Q: What does DFT (r2SCAN) give for BSi2P (I-42d) (+1.2% uniaxial strain along [100])?
A: The unit cell dimension c is 9.830 Å, the mass per unit volume is 2.663 g/cm³, the mean nearest-neighbour (NN) spacing is 2.088 Å, the minimum distance from Si to its nearest neighbors is 2.018 Å, the maximum distance from Si to its first-shell neighbors is 2.019 Å and the mean lateral strain ε_lat is -0.270 %.

Task: estimate the r2SCAN+rVV10 result for GdNaSe2 (No. 166).
Answer: mean phonon frequency ⟨ω⟩ for Na atoms 147 cm^-1, mean phonon frequency ⟨ω⟩ for Gd atoms 106 cm^-1 and mean phonon frequency ⟨ω⟩ for Se atoms 133 cm^-1

Q: What does r2SCAN with HSE06 band edges give for C on O's site in Sr3GeO5 (P4/ncc) (site 16g at 0.08 0.66 0.4)?
A: The FWHM at 300 K of the luminescence from electron capture by a centre of charge +4 is 0.82 eV.

Q: What does DFT (r2SCAN) give for TiW (No. 11)?
A: The N(E_F) including spin-orbit coupling is 1.06 per eV per atom and the SOC-corrected cohesive energy is 6.10 eV/atom.

Task: estimate the DFT (r2SCAN) result for GeNiV2 (No. 123).
Answer: highest spin moment in any atom-centred sphere 1.13 μB and min E(other magnetic orders) − min E(altermagnetic orders) -2.5 meV per magnetic atom

Task: estimate the DFT (r2SCAN) result for GeO6SbSc (No. 102).
Answer: electron–LO-phonon coupling constant α_e 1.35, E_b (electron polaron) 112 meV, electron-polaron mass m_pol 0.48 m_0, α_h 2.88, polaronic binding energy of a hole 245 meV and effective mass of the hole polaron 3.2 m_0

When unstrained Bi2Se2Te (rhombohedral tetradymite-type, R-3m) is measured, the highest zone-centre phonon is 159 cm⁻¹ (300 K, polarised micro-Raman).
Q: What does rVV10 give for tetradymite-type Bi2Se2Te ((0001) biaxial strain, ε_∥ = +1.5%, ε_⊥ = 0) (remark: without LO-TO splitting)?
A: The highest optical phonon frequency at Γ is 152 cm^-1.

Task: estimate the DFT (r2SCAN) result for Au3LaNi2 (No. 44).
Answer: d_NN(Ni–Ni) 2.59 Å, Ni–Au nearest-neighbor distance 2.60 Å and La–Ni nearest-neighbor distance 3.02 Å

Task: estimate the hybrid DFT (HSE06) result for Er at the Sr position in ordered SrSe0.25S0.75 (No. 12) (Wyckoff position 4i (0.37, 0, 0.13)) (remark: 4f levels left out).
Answer: (+/0) thermodynamic transition level above the valence band edge 3.22 eV and (+/0) thermodynamic transition level below the conduction band edge 0.05 eV

Q: What does r2SCAN+U give for perovskite scandium chromite (temp. 600 K)?
A: The intragranular κ_lat along the a axis (grain size 100 nm) is 3.2 W/mK, the κ_L along b in a single 100 nm grain is 2.8 W/mK and the intragrain lattice thermal conductivity along c for a grain size of 100 nm is 2.7 W/mK.

Task: estimate the DFT (r2SCAN) result for ordered Ta2.5Nb0.5Ru2 (No. 12).
Answer: elastic modulus c44 103 GPa, elastic modulus c55 95.3 GPa, elastic modulus c66 96.0 GPa, elastic modulus c15 0.1 GPa, elastic modulus c25 -1.1 GPa and elastic modulus c35 -0.9 GPa

Q: What does DFT (r2SCAN) give for a (11-20) film of KScSe2 (about 14 Å thick (on the ordered crystal's own axes), with Cs for the outermost K)?
A: The ionisation energy is 3.77 eV.

Task: estimate the DFT (r2SCAN) result for NbRh3V2 (No. 123).
Answer: product of resistivity and electron mean free path along the c direction 7.983 10⁻¹⁶ Ω m²

Task: estimate the DFT (r2SCAN) result for Cu4MgSc2Y (No. 166).
Answer: optical dielectric constant (real part, 633 nm) -5.2 and Im(ε) at 633 nm 10

Task: estimate the DFT (PBEsol) result for magnesium cyanamide (No. 62).
Answer: computed minimum direct band gap 4.273 eV

Task: estimate the r2SCAN+rVV10 result for STeZr (No. 156).
Answer: K_0 32 GPa

Q: What does r2SCAN+rVV10 give for a Te(10-10)/BaZnOS(110) stack?
A: The work of separation W_sep is 0.570 J m-2, the minimum distance across the interface d_min is 2.20 Å and the dipole potential step across the interface is 0.0470 eV.

In the lab, UPSe (P4/nmm) shows an ordered moment of 1.35 μB (for U, 4 K, neutron powder diffraction).
Task: estimate the DFT (PBEsol) result for UPSe (P4/nmm).
Answer: mean density of states in a window of roughly ±0.2 eV centred on E_F 1.936 states/eV per atom, spin polarization ratio near the Fermi energy 79.02 % and largest single-site spin moment (m_max) 1.965 μB

Task: estimate the r2SCAN+rVV10 result for AgI2In (No. 12).
Answer: m_e* 0.43 m_0

Q: What does DFT-LDA give for ZrTi2Mo (P4/mmm)?
A: The computed band-gap energy is 0.00 eV.

Task: estimate the r2SCAN with HSE06 band edges result for Al at the Si position in monoclinic lanthanum oxyorthosilicate (remark: further charges may be stable).
Answer: FWHM at 300 K of the luminescence from electron capture by a centre of charge 0 0.70 eV

Q: What does DFT (r2SCAN) give for Cu2InGaTe4 (I-4)?
A: The lowest optical-branch frequency at the BZ center (negative for an imaginary mode) is 54.72 cm^-1.

Task: estimate the r2SCAN+rVV10 result for Ba8PtRh3 (No. 166).
Answer: average volume per atom 41.4 Å³/atom

Task: estimate the hybrid DFT (HSE06) result for BaBiBr (No. 11).
Answer: computed band-gap energy 0.00 eV